Tables give the electron affinity of Au as 2.31 eV. The electron affinity of Hg is not positive, as its atom forms no stable anion. The electron affinity of Tl is 0.32 eV. Tables give the electron affinity of Pb as 0.36 eV. For Bi, the electron affinity is 0.94 eV. At's electron affinity is 2.42 eV. What is the electron affinity of Rn? It is zero or negative, since the atom doesn't bind an extra electron. In the gas phase, Th has an electron affinity of 0.61 eV as a free atom. U has an electron affinity of 0.31 eV.